Calculations on Tl4CdV5O15Cl [P4] with r2SCAN yield a G of 17.6 GPa, a Young's modulus (Y) of 45.5 GPa, a Poisson ratio of 0.29, a D_calc of 5.30 g/cm3, a bulk modulus −V(∂P/∂V) of 26.1 GPa and a universal anisotropy index A^U of 2.2.
Calculations on TiNiY2O6 [P21/c, No. 14] (T/K = 300) with r2SCAN+U yield a percentage ratio of third-order to harmonic forces under classical thermal sampling of 14, a four-phonon share of heat-carrying phonon scattering in per cent of 7 and a tunnelling contribution as a percentage of thermal conductivity of 9.
Calculations on Ba3NiO4 [R-3c] (+2.4% uniaxial strain along [11-20], other dimensions held) with r2SCAN yield an average distance from each atom to its closest neighbor of 2.283 angstrom, a d_min(Ni–first shell) of 1.821 angstrom and a distance from Ni to its farthest first-shell neighbor of 1.826 angstrom.
With r2SCAN+rVV10, we obtain for NdRb5O4 [Pmmn, No. 59] (remark: 4f levels left out) an E above hull of 28 meV/atom and a D_calc of 4.15 g/cm3.
Calculations on Cd4TeSe2S [I-42m, No. 121] with r2SCAN+rVV10 and r2SCAN yield a frequency of the most intense Raman mode of 127 1/cm, a % of total integrated Raman intensity in the dominant peak of 41, a Raman efficiency dS/dΩ of the most intense line of 320 ×10⁻⁹ per cm per sr, a total Raman scattering efficiency of 790 ×10⁻⁹ per cm per sr and an average electronic contribution to the dielectric constant of 6.57.
With r2SCAN+rVV10, we obtain for BiOF [Pnma] an average frequency weighted by the Bi partial VDOS of 108 1/cm, an average frequency weighted by the O partial VDOS of 391 1/cm and an average frequency weighted by the F partial VDOS of 195 1/cm.
Calculations on cubic FeBaO3 (at 1.5 gigapascals) with r2SCAN yield a net spin moment of 0.80 μB per atom. As measured, FeBaO3 (cubic perovskite, Pm-3m) at ambient pressure has a saturation moment per atom of 0.7 μB (powder, in a saturating field, magnetisation).
Calculations on Bi3InPd12 [P4/mmm, No. 123] with r2SCAN yield a 6s-projected electron count per Bi site in the occupied bands of 1.7, a centroid of the occupied Bi 6s PDOS (EF = 0) of -11.53 eV, a 6p-projected electron count per Bi site in the occupied bands of 2.9 and a centroid of the occupied Bi 6p PDOS (EF = 0) of -4.79 eV.
With r2SCAN, we obtain for RuMn3La4Si4 [P-4m2, No. 115] a 4d-projected electron count per Ru site in the occupied bands of 7.4, a centroid of the occupied Ru 4d PDOS (EF = 0) of -2.58 eV, a 3p-projected electron count per Si site in the occupied bands of 3.1 and a centroid of the occupied Si 3p PDOS (EF = 0) of -2.73 eV.
With r2SCAN, we obtain for TiPbAg2F8 [P2/m, No. 10] a ΔE(VB1–VB2) of 0.22 eV.
With HSE06, we obtain for Y3CTe2 [C2/c, No. 15] a calculated SOC-corrected band gap of 0.00 eV.
With r2SCAN+rVV10, we obtain for ZnInGaTeSe3 [P1] (at 300 K) a lattice thermal conductivity along the a axis of 4.9 W/m·K, a κL along b of 5.1 W/m·K and a c-axis phonon thermal conductivity kph of 6.4 W/m·K.
Calculations on Ge2ON2 [Cmc21, No. 36] with r2SCAN yield a G of 66 GPa and a Young's modulus (Y) of 157 GPa.
Calculations on SrLiSeCl [R-3m, No. 166] with HSE06 yield a calculated single-layer band gap of 4.47 eV.
Calculations on double perovskite WMgCa2O6 with r2SCAN shifted to the HSE06 gap yield a refractive index nc at 589 nm of 2.09, a refractive index for 589 nm light polarised parallel to the b-axis of 2.11 and a refractive index along a* (λ = 589 nm) of 2.11.
With PBEsol, we obtain for CdPbBaO2Cl2 [Cm, No. 8] a conduction-band effective mass of 0.88 m_e.
With r2SCAN+rVV10, we obtain for KBiZnSe3 [P21/m] a Bader partial charge averaged over K sites of 0.82 e, a Bader partial charge averaged over Bi sites of 1.18 e, a Bader partial charge averaged over Zn sites of 0.77 e and a Bader partial charge averaged over Se sites of -0.92 e.
With r2SCAN+rVV10, we obtain for YCa3Se3I [Pm-3m, No. 221] a width of the transparency window above the lowest plasmon of 1.84 eV, a hyperbolic bandwidth of 0.00 eV, a chroma in the L*a*b* color space of 37, a CIELAB L* of 29, an a* of 37 and a b* (yellowness/blueness) of -6.
With r2SCAN shifted to the HSE06 gap+SOC, we obtain for ScBi2K3Te6 [C2/m, No. 12] a calculated blueshift of the absorption onset from the bandgap of 0.30 eV, a photon energy at which the direct absorption coefficient reaches 10 μm⁻¹ of 1.70 eV, a direct optical absorption coefficient α at λ = 589 nm of 26 per μm and an ideal PCE at 0.5 μm absorber thickness (direct transitions only) of 22.6 %.
With N12, we obtain for Ni2Pt2Ru3IrSi8 [Cm, No. 8] a calculated band gap of 0.00 eV.
Calculations on tetragonal BiOCl with HSE06+D3 yield a net spin moment of 0.00 μB per atom.
With HSEsol+SOC, we obtain for Al3ZnY2 [P3m1, No. 156] an electronic DOS in a window of about ±0.2 eV centered on the Fermi energy of 0.372 states/eV per atom.
Calculations on Cu3Cr [Fm-3m, No. 225] with MS-PBEl (remark: not the ground state) yield a net spin moment of 0.95 μB per atom.
Calculations on NiFeMn2 [P4mm, No. 99] with r2SCAN yield a (ρλ)_max (worst transport axis) of 55.1 ×10⁻¹⁶ Ω m².
Calculations on Ni2Pt6Al [C2/m] with r2SCAN yield a size of the Al NMR quadrupolar coupling CQ of 6.40 MHz and an Al NQR frequency ν_NQR (highest line) of 1.83 MHz.
Calculations on zircon-type YPO4 (T/K = 300) with r2SCAN yield a phononic part of the thermal conductivity of 17 W/m·K, an isotopically pure lattice thermal conductivity of 17 W/m·K, a lattice thermal conductivity κL for 100 nm grains of 11 W/m·K, a lattice heat diffusivity of 7.6 mm²/s, a volumetric heat capacity at constant volume of 2.29 MJ/(m³ K) and a Cv-weighted anharmonic phonon linewidth as % of frequency of 0.93. Experiment gives it a thermal conductivity of 12.02 W/(m K) (polycrystal, 98% dense, 293 K, from thermal diffusivity and specific heat).
Calculations on the (10-10) surface of WB4 [P63/mmc] (ending in WB4 over WB4) with r2SCAN yield a displacement of surface tungsten atoms away from the middle of the slab of -0.12 angstrom and a displacement of surface boron atoms away from the middle of the slab of -0.08 angstrom.
Calculations on LaTlBr4 [C2/c, No. 15] with HSE06 yield a calculated minimum vertical gap between the valence and conduction bands of 4.72 eV, a calculated SOC-corrected band gap of 4.59 eV and a calculated Eg^dir (with SOC) of 4.64 eV.
With r2SCAN, we obtain for VMnRuZn [F-43m] a slope of ln(magnetic moment) vs. ln(volume) of 1.61.
With HSE06+SOC, we obtain for SnTeSe4 [C2/m, No. 12] an undoped electrical conductivity over relaxation time at room temperature of 0.00023 ×10¹⁸ per Ω m s, an undoped electrical conductivity over relaxation time at 600 K of 0.070 ×10¹⁸ per Ω m s and an undoped electrical conductivity over relaxation time at 900 K of 0.65 ×10¹⁸ per Ω m s.
With r2SCAN, we obtain for ZrTaP3O12 [R3c, No. 161] an ion-clamped dielectric constant of 2.97, an ionic contribution to the dielectric constant of 6.42, a real part of the refractive index of 1.72, a refractive index anisotropy (Δn) of 0.031, a reflectance R (hν < Eg) of 0.071 and a clamped-ion polarisability of 23.9 Å³ per formula unit.
With r2SCAN+rVV10, we obtain for ScPoAt [Pmmn, No. 59] a closest Sc–At contact distance of 2.99 angstrom and a closest Sc–Po contact distance of 2.99 angstrom.